Computed values

crystal & space group & case & method & result & measured \\
\hline
ReZn & P-6m2 & - & DFT-PBEsol & volume per atom 14 Å3/atom & - \\
La2Ru3Sn & R-3m & - & DFT-PBEsol & volume per atom 20 Å3/atom & - \\
NbAlCl8 & Cmcm & - & hybrid DFT (HSE06) & calculated minimum direct band gap 3.29 eV & - \\
Na2TiO3 & C2/c & - & hybrid DFT (HSE06) & formation energy per atom -2.5 eV atom⁻¹ & Na2TiO3 (phase not stated): formation enthalpy = -1576.1 kJ/mol (298 K) \\
cubic perovskite CaCsCl3 & Pm-3m & - & r²SCAN+rVV10 & volume per atom 31 Å3/atom & - \\
RuLaGeO & P4/nmm & - & linear response in PBEsol & total EPC strength 0.60 & - \\
Ga2PAs & R-3m & on the lattice of Al2PAs & DFT (r2SCAN) & DOS within ~0.2 eV of EF 0.444 states/eV per atom; average vF 8.199 10⁵ m/s & - \\
Ba2BC3N3 & Cm & - & DFT (r2SCAN) & density 3.52 g/cc; formation energy ΔEcp relative to the most competing phases 289 meV/atom; cohesive energy 5.81 eV atom⁻¹ & - \\
Fe11NaO16 & P2/m & - & r²SCAN+U & density 4.94 g/cc; formation energy ΔEcp relative to the most competing phases 13 meV/atom; DOS at EF 0.10 per eV per atom & - \\
NiCo2LaB2 & Cmmm & - & DFT (r2SCAN) & volume per atom 12 Å3/atom & - \\
AlInPSb & R3m & -2.4% biaxial strain in the (0001) plane & DFT-PBEsol & calculated VBM–CBM gap 0.0 eV & - \\
FeO & C2/c & - & r²SCAN+U & volume per atom 10 Å3/atom & FeO (R-3m): volume = 10.04 Å³/atom (12 K, diffraction) \\
AcCs2IO6 & Fm-3m & - & hybrid DFT (HSE06) & magnetic moment 0.0 Bohr magnetons per atom & - \\
ZrSc & Pm-3m & - & DFT (r2SCAN) & formation energy per atom 0.2 eV atom⁻¹ & - \\
BiPd2Th2 & P4/mbm & element: Pd & DFT (r2SCAN) & avg. screening shift (Pd 3d5/2) 0.70 eV & - \\
SbPO4 & P21/m & - & DFT (r2SCAN) & density 4.29 g/cc; formation energy ΔEcp relative to the most competing phases -71 meV/atom; cohesive energy 4.91 eV atom⁻¹ & density = 4.45 g/cm³ (X-ray density) \\
BeYbSi & P4/nmm & - & BEEF-vdW & volume per atom 17 Å3/atom & - \\
POBr9 & P-1 & - & r²SCAN+D4 & density 3.54 g/cc & - \\
Cu3Li3O4 & Cmmm & - & DFT (r2SCAN) & volume per atom 10 Å3/atom & - \\
AsClF8 & C2/c & - & r²SCAN+D4 & volume per atom 14 Å3/atom & - \\
B20 AlPt & - & - & r²SCAN+rVV10 & density 12.80 g/cc; cohesive energy 6.02 eV atom⁻¹; DOS at EF 0.138 per eV per atom & density = 12.8 g/cm³ (X-ray) \\
AlLuF6 & Pn-3 & - & DFT (r2SCAN) & volume per atom 15 Å3/atom & - \\
MgCN2 & R-3m & +2.4% biaxial strain in the (0001) plane & BLYP & hole effective mass (harmonic mean over directions) 1.306 m_e; energy difference ΔE with respect to the unstrained lattice 6.030 meV/atom; avg. in-plane stress (+ = tension) 3.568 GPa & - \\
NaCl & - & - & WC & effective mass of electrons 0.39 m_e & - \\